First-principles data

formula	space group	case	theory	remark	result	lab value
HfNiSi2	P4/nmm	-	r2SCAN	-	formation enthalpy -0.6 eV atom⁻¹	-
AgI	P3121	-	r2SCAN+rVV10	-	atomic volume 31 Å³ per atom	AgI (P6mm): volume 34.45 Å³/atom (diffraction)
O2Ti-II	Pbcn	-	r2SCAN	-	mass density 4.33 g/cc; energy relative to competing phases 8 meV atom⁻¹; cohesive energy (E_coh) 6.77 eV atom⁻¹	density 4.37 g/cm³ (srilankite); O2Ti (phase not stated): cohesive energy 6.45 eV per atom (heats of formation)
potassium nickel oxide KNi2O4	R-3m	-	r2SCAN	the magnetic order is undecided	magnetization M 0.0 μB/atom	-
rock-salt PbSe	-	+3.6% uniaxial strain along [001]	PBEsol	-	atomic volume 29 Å³ per atom	unstrained PbSe (Fm-3m): volume 28.71 Å³/atom (diffraction)
vanadium manganese hydride VMn2H2	P-3m1	double counting: fixed, kelvin: 600	PBEsol+DMFT at 600 K with a fixed double counting, paramagnetic	-	DMFT bandgap Eg in the PM phase 0.0 eV; effective mass enhancement from dynamical mean-field theory 2.1; DMFT Sommerfeld coefficient Cel/T per formula unit 24.2 mJ/(mol K²); largest long-lived local moment along one axis in paramagnetic DMFT 1.0 μ_B; maximum instantaneous local moment along a single axis (DMFT) 2.24 μ_B	-
galena (PbS)	-	at 2 GPa	PBEsol	without LO-TO splitting	top zone-centre optical mode 92 cm⁻¹	PbS (Fm-3m) at ambient pressure: highest zone-centre phonon 65 cm⁻¹ (at 300 K)
ZnHgSeTe	Pmm2	+3% biaxial strain in the (001) plane	r2SCAN	-	total energy per atom referenced to zero strain 7.541 meV atom⁻¹; half-trace of the in-plane stress tensor (compression negative) 1.461 GPa	-
BiCd2O6P	Pna21	-	r2SCAN+U, scaled to measurement	-	Eem(Mn²⁺) from r²SCAN+U 1.72 eV	-
Na3AgS2	Ibam	neutral S vacancy, 24-atom cell, from the pure elements	PBEsol	-	defect formation enthalpy ΔHf 3.3 eV	-
F6NaSb	Fm-3m	at 10 GPa	r2SCAN	-	lattice parameter a 7.787 Å; mass density 3.639 g/cc; ⟨dNN⟩ 1.884 Å; minimum first-shell distance around Sb 1.862 Å; distance from Sb to its farthest first-shell neighbor 1.862 Å	F6NaSb (Fm-3m) at ambient pressure: a = 8.184 Å (powder X-ray diffraction)
samarium vanadium oxide SmVO4	I41/amd	-	r2SCAN	without LO-TO splitting	top zone-centre optical mode 906 cm⁻¹	highest zone-centre phonon 873 cm⁻¹ (powder, Raman scattering)
Ca2Pt2Hg intermetallic	Immm	-	r2SCAN	-	magnetization M 0.0 μB/atom	-
Br5InSeTi	P2	-	r2SCAN+rVV10	-	mass density 4.61 g/cc; cohesive energy (E_coh) 3.33 eV atom⁻¹	-
Rb2SbCl2F3	Cmc21	-	r2SCAN	-	r2SCAN-calculated ε_inf 2.55	-
Ti2HfCN2	I4/mmm	-	r2SCAN	-	formation enthalpy -1.6 eV atom⁻¹	-
Ba4PtSe3	Pm-3m	-	HSE06, on the structure from r2SCAN+rVV10	-	high-frequency dielectric constant (HSE06) 5.57	-
RbLiZnBr4	I-4	-	r2SCAN	-	theoretical VBM–CBM gap 4.8 eV	-
Ca2Cd2P2Te	R-3m	-	r2SCAN+rVV10	-	magnetization M 0.0 μB/atom	-
sodium magnesium osmium hydride NaMg2OsH5	Cmc21	-	r2SCAN	-	atomic volume 13 Å³ per atom	-
lead oxide Pb2O3	R-3	-	G0W0 with spin-orbit coupling	-	theoretical VBM–CBM gap 2.8 eV	-
VCoSi	F-43m	-	r2SCAN	-	atomic volume 13 Å³ per atom	VCoSi (Pnma): volume 12.23 Å³/atom (293 K, diffraction)
rubidium calcium chloride RbCaCl3	Pm-3m	-	the Bethe-Salpeter equation (on r2SCAN's bands)	-	BSE binding energy of the lowest singlet exciton 1.047 eV; splitting between the lowest singlet and the first non-dark singlet 37 meV	-
CdLiO4P	I-4	-	r2SCAN+rVV10	-	mass density 4.48 g/cc; energy relative to competing phases 56 meV atom⁻¹; cohesive energy (E_coh) 4.79 eV atom⁻¹	-